Calculated properties

At the r2SCAN+rVV10 level, InMnAgTe<sub>3</sub> (space group Cm, no. 8) shows a bandgap pressure coefficient α<sub>P</sub> of 68.9 meV/GPa, a theoretical bandgap volume deformation potential α<sub>V</sub> of -2.98 eV, a theoretical volume deformation potential of the minimum direct band gap of -3.00 eV, a d ln μ/d ln V of the magnetic moment μ of 0.17 and a modulus of hydrostatic compression of 43.3 GPa.

At the HSE06 with spin–orbit coupling level, electrons in o-LiBH<sub>4</sub> shows a peak relaxation-time-normalized power factor at 300 K of 29 ×10¹⁰ W/(m K² s), a peak relaxation-time-normalized power factor at 600 K of 57 ×10¹⁰ W/(m K² s) and a peak relaxation-time-normalized power factor at 900 K of 65 ×10¹⁰ W/(m K² s).

According to r2SCAN with HSE06 band edges, a Cl dopant on an O site in lithium niobate-type TiMgO<sub>3</sub> (in the growth that favours it most) (remark: further charges may be stable) has a defect formation energy at the valence band maximum (q = +1) of -1.61 eV and a defect formation energy at the valence band maximum (q = 0) of 2.66 eV.

According to DFT-r2SCAN, Mg2NiAs2 (space group P63/mmc) has a CIELAB lightness L* of 70, a colour parameter a* of 2, a colour coordinate b* of -2 and a chroma C* of 3.

According to DFT-HSE06, Tl2GeS3 (space group P-1) has a theoretical largest E<sub>g</sub> near the Fermi energy of 2.181 eV and a theoretical E<sub>gap</sub> (HOMO-LUMO) of 2.181 eV. When Tl2GeS3 (P-1) is measured, the band gap is 2.3 eV.

According to DFT-r2SCAN, the 119Sn Mössbauer spectrum of Sn<sub>6</sub>Nb<sub>6</sub>La (space group P6/mmm, no. 191) has an average Mössbauer isomer shift (IS) referenced to CaSnO<sub>3</sub> or SnO<sub>2</sub> of 1.81 mm/s.

According to r2SCAN+rVV10 shifted to the HSE06 gap, C13H13N3O4 (space group Pc) has an energy at which direct absorption first reaches 1 per micrometre of 2.85 eV, a theoretical onset–gap separation (E<sub>onset</sub> − E<sub>gap</sub>) of 0.08 eV, an energy at which direct absorption first reaches 10 per micrometre of 3.95 eV, an optical absorption coefficient for vertical transitions at a wavelength of 589 nm of 0.00 per μm and an ideal solar cell efficiency for a 0.5 μm thick absorber with direct absorption only of 2.6 %.

At the r2SCAN+rVV10 level, NaTlAg2Te2 (space group P-3m1) shows a principal component of the electric field gradient at the silver site of 13.0 ×10²¹ V/m², an EFG asymmetry parameter η at the Ag site of 0.00, a principal component of the electric field gradient at the tellurium site of -19.9 ×10²¹ V/m² and an EFG asymmetry parameter η at the Te site of 0.00.

At the DFT-r2SCAN level, Sr<sub>3</sub>Sb<sub>2</sub>O<sub>8</sub> (space group R-3m, no. 166) (+2% biaxial strain in the (0001) plane) shows a m<sub>e</sub>* of 0.41 m₀.

At the AM05 level, BiTe (space group Fm-3m, no. 225) shows a volume of 33.3 Å^3/atom. Experimentally, BiTe (Fm-3m) has a volume of 33.85 Å³/atom (diffraction).

According to r2SCAN+rVV10, the Al<sub>5</sub>AgS<sub>8</sub> (311) surface (space group F-43m, no. 216) has a surface energy σ of 0.67 J m-2.

At the DFT-r2SCAN level, MoW<sub>2</sub>NbB<sub>4</sub> (space group Amm2, no. 38) shows an unscreened Drude plasma energy of 5.49 eV, a minimum Drude plasma frequency over polarization directions of 5.44 eV, a localised surface plasmon Q factor (−ε<sub>1</sub>/ε<sub>2</sub>) for 633 nm light of 0.27, a percentage of solar radiation absorbed by an opaque slab of 36 %, a daylight transmittance of a 10 nm film of 25 % and a spectral width of the indefinite-permittivity range of 0.00 eV.

According to DFT-r2SCAN, RhMg<sub>5</sub>Y (space group Cmcm, no. 63) has a bulk elastic modulus of 54 GPa.

At the r2SCAN with HSE06 band edges level, the GaN(0001)/TiNi interface (remark: this method failed its lab check) shows an electron barrier height of 0.03 eV and a hole barrier height of 3.12 eV.

At the DFT-r2SCAN level, Hf<sub>3</sub>C<sub>2</sub> (space group R-3m, no. 166) shows a CIELAB lightness L* of 71, a colour parameter a* of 0.00, a colour coordinate b* of -1 and a chroma C* of 1.

According to DFT-PBEsol, tetragonal YC<sub>2</sub> (space group I4/mmm, no. 139) (+2% uniaxial strain along [110]) (remark: without LO-TO splitting) has a maximum zone-center phonon frequency (no LO-TO splitting) of 1650 cm⁻¹.

According to MACE-MPA-0 (machine-learned potential), RuRh2 (space group Immm) has a lowest zone-center optical phonon frequency (negative if imaginary) of 132.0 cm⁻¹.

At the rVV10 level, MoNbS<sub>4</sub> (space group R3m, no. 160) (2 + 2 superlattice) shows an E<sub>f</sub> of -1.05 eV/atom.

According to DFT-HSE06, ZrGa<sub>5</sub>La<sub>3</sub>O<sub>14</sub> (space group P321, no. 150) has a min[E<sub>CB2</sub>(k) − E<sub>CB1</sub>(k)] for k near the CBM (HSE06, up to 5 eV) of 1.05 eV.

According to DFT-r2SCAN, ZnAg<sub>5</sub>Sb (space group P4/mmm, no. 123) has an avg. Bader charge (Ag) of -0.07 e, an avg. Bader charge (Zn) of 0.32 e and an avg. Bader charge (Sb) of 0.05 e.

According to DFT-HSE06, BiIn (space group P4/nmm, no. 129) has a theoretical band-gap energy (incl. SOC) of 0.00 eV.

At the r2SCAN+U level, Na<sub>3</sub>CrCO<sub>7</sub>P (space group P2<sub>1</sub>/m, no. 11) shows a number of 2p electrons per oxygen atom in filled states of 5.0 and an occupied O 2p band centre relative to the VBM of -5.34 eV.

At the OFR2 level, Ti3ReAu2 (space group P4/mmm) shows a magnetic moment of 0.16 Bohr magnetons per atom.

At the DFT-r2SCAN level, MoMgSrBaO<sub>6</sub> (space group F-43m, no. 216) shows a D<sub>calc</sub> of 5.73 g/cm³, an energy relative to competing phases of 10 meV/atom and a cohesion energy of 5.70 eV/atom.

According to r2SCAN+rVV10, the Rh(001)–Sr-terminated orthorhombic perovskite-structured SrHfO<sub>3</sub>(101) interface (remark: this method failed a lab check: a work of adhesion's change between two substrates) has a work of separation (WoS) of 1.43 J m-2, a W<sub>ad</sub> (capped at 2γ_metal) of 1.43 J m-2 and a θ<sub>c</sub> of 122 deg.

According to r2SCAN+rVV10, Ga2TeSeS (space group No. 9) has a VB1–VB2 splitting of 0.89 eV.

At the r2SCAN+rVV10 with HSE06 band edges level, a Ni dopant on a Cu site in CdCu<sub>2</sub>SiTe<sub>2</sub>Se<sub>2</sub> (space group Fmm2, no. 42) shows a ZPL (e⁻ capture at q = +1) of 0.69 eV, a Franck-Condon shift d<sub>FC</sub> for capture of an electron by a center of charge +1 of 0.11 eV, a peak photon energy emitted if electron capture by the +1 charge state is radiative of 0.58 eV and a full width at half maximum of the emission band at 300 K for electron capture at charge +1 of 0.17 eV.

According to HSE06 with spin–orbit coupling, holes in Bi3O4F (space group P2/c) has a Seebeck coefficient at 900 K and a carrier concentration of 1e+18 cm⁻³ of 714 uV/K, a Seebeck coefficient at 900 K and a carrier concentration of 1e+19 cm⁻³ of 516 uV/K, a Seebeck coefficient at 900 K and a carrier concentration of 1e+20 cm⁻³ of 318 uV/K and a Seebeck coefficient at 900 K and a carrier concentration of 1e+21 cm⁻³ of 124 uV/K.

At the r2SCAN+rVV10 level, P-3m1 Ag2F(01-11) on P63mc ZnS(10-10) shows a shortest interatomic distance across the interface of 1.96 Å and an interface dipole (ID) of -0.678 eV.

According to DFT-r2SCAN, the AuNb<sub>2</sub>TaC<sub>2</sub>S (0001) surface (space group P-6m2, no. 187) has a ΔE<sub>ads</sub> of undissociated H<sub>2</sub>O at the r²SCAN level of -0.27 eV.

According to DFT-r2SCAN, the Ru<sub>4</sub>MnSr<sub>10</sub>O<sub>20</sub> (001) surface (space group I4/m, no. 87) has a surface energy σ of 0.76 J m-2.

According to r2SCAN+rVV10, SnGaSe (space group R-3m, no. 166) has an absorption cross section per particle volume (C<sub>abs</sub>/V) for a small sphere immersed in water, 400 to 700 nm of 6.7 μm²/μm³ and an absorption cross section per particle volume (C<sub>abs</sub>/V) for a small sphere immersed in water, 700 to 1350 nm of 6.4 μm²/μm³.